First-principles data

Ag3BaSn [Imma] / DFT-r2SCAN / electric field gradient Vzz at Ba 5.32 ×10²¹ V/m² / Ba quadrupolar asymmetry parameter ηQ 0.37 / Ba quadrupolar coupling magnitude 30.4 MHz / highest Ba NQR frequency 15.5 MHz / electric field gradient Vzz at Sn 7.01 ×10²¹ V/m² / Sn quadrupolar asymmetry parameter ηQ 0.98
InKSe4Zn2 [I222] / DFT-HSE06 / lowest Γ-point phonon frequency excluding acoustic modes (imaginary reported as negative) -61.18 cm-1
HgCd4S5 [R3m], (11-20) surface, ending in HgCd4S5 over HgCd4S5, from the bulk band edges / DFT-HSE06 / valence band maximum below the vacuum level 6.4 eV
Ir2O6Sc [P-31m], 193Ir Mössbauer spectroscopy / DFT-r2SCAN / δ(Ir) relative to metallic Ir -0.58 mm/s
cubic Al3Ti, Zr dopant on a Ti site, 1 in 8 / DFT (LDA) / density of states within about 0.4 eV of the Fermi energy 0.546 states/eV per atom
RuSiZr [P-62m] / PBEsol+DMFT / maximum dynamically screened moment of a d shell in the paramagnetic state 0.066 μ_B / instantaneous d-shell moment (maximum over sites) 1.482 μ_B / ratio of the quasiparticle effective mass to the band mass 1.081
Ge4Se3Te [R3m] / r²SCAN shifted to the HSE06 gap + spin-orbit coupling / n(0) 5.33 / clamped-ion dielectric permittivity ε(∞) 28.5 / index of refraction at 589 nm 5.26 / Δn (long-wavelength limit) 0.275 / 589 nm birefringence 0.286 / direct absorption edge (α = 1 μm⁻¹) 0.43 eV
AgNiY2 [P4/mmm] / DFT-r2SCAN / resistivity–mean free path product along the worst axis 9.69 ×10⁻¹⁶ Ω m²
IrMoV2 [P4/mmm] / DFT-r2SCAN / magnetic moment on the vanadium atom 0.56 μ_B / magnetic moment on the molybdenum atom -0.34 μ_B
TiPd2Au2 [C2/m] / DFT-r2SCAN / DOS at the Fermi level (SOC included) 0.53 per eV per atom
Co9LaTa2 [R-3m] / DFT-r2SCAN / ωp 1.37 eV / r.m.s. Fermi speed 1.06 ×10⁵ m/s / ρλ 32.1 ×10⁻¹⁶ Ω m² / smallest principal plasma frequency 1.13 eV / largest principal plasma frequency 1.47 eV / ρ × λ (best axis) 27.9 ×10⁻¹⁶ Ω m²
CdHgTe2 [R3m] / DFT-HSE06 / calculated direct gap Eg^dir 0.59 eV
CaLa2MoO6 [P2_1/c], (001) surface plane, terminated by 2 O, with CaMo beneath, from the bulk band edges / r²SCAN+U / valence band maximum below the vacuum level 3.8 eV
Co4Ge6Mn [I-42m], (110) surface plane, MnCo2Ge2-terminated, with Ge beneath / DFT-r2SCAN / work function Φ 4.7 eV
V15Au [Pmmm] / DFT-r2SCAN (remark: metallic, and in good metals electrons carry most of the heat) / B/G ratio 3.06 / speed of sound (longitudinal) 6.17 km s⁻¹ / sound velocity vT (shear mode) 2.94 km s⁻¹ / Debye sound velocity vD 3.31 km s⁻¹ / θ_Debye 413 K / κ_min 1.2 W/(m·K)
Ag3CaMg2 [P4/mmm] / PET-OMat-S (machine-learned potential) / lowest Γ-point phonon frequency excluding acoustic modes (imaginary reported as negative) 65.46 cm-1
InLaPdPt [P-3m1] / DFT-r2SCAN / unscreened free-electron (Drude) plasma energy 4.49 eV / lowest principal unscreened plasma frequency 3.19 eV / lowest plasmon energy ħω_pl 11.78 eV / −ε′/ε″ (633 nm) 0.37 / total solar absorptance of an opaque surface 40 % / daylight transmission at 10 nm thickness 43 %
CsH4NO [P2_1/c], (010) surface plane, H-terminated, with NH beneath, from the bulk band edges / DFT-HSE06 / valence band maximum below the vacuum level 5.6 eV
Al6Rh5 [Immm], (011) surface plane, Al-terminated, with Rh and Al beneath / DFT-r2SCAN / work function Φ 4.1 eV
As2GaIn [Pmc2_1], (110) surface plane, 7.2 Å film / optB88-vdW / valence band maximum below the vacuum level 5.1 eV
ilmenite-type CuO3V [R-3], H interstitial, in the growth that favours it most / r²SCAN with HSE06 band edges / energy of formation for net charge +1 with the electron chemical potential at the VBM 0.09 eV / energy of formation for net charge 0 with the electron chemical potential at the VBM 1.04 eV / energy of formation for net charge -1 with the electron chemical potential at the VBM 2.49 eV
Ag2BaO2 [I4_1/amd], N dopant on an O site / r²SCAN with HSE06 band edges / charge-state transition level (+/0) referenced to the VBM 0.73 eV / charge-state transition level (+/0) under the CBM 2.33 eV / charge-state transition level (0/-) referenced to the VBM 1.54 eV / charge-state transition level (0/-) under the CBM 1.52 eV
CeEuOS2 [P4/nmm] / DFT-HSE06 / calculated single-spin-channel band gap 2.72 eV
ScRh3 [Pm-3m] / MACE-MPA-0 (a learned potential that was trained on PBE), at its own relaxed structure and not DFT's / ΔEf -0.6 eV per atom [observed: formation enthalpy = -206.8 kJ/mol (powder, direct synthesis calorimetry)]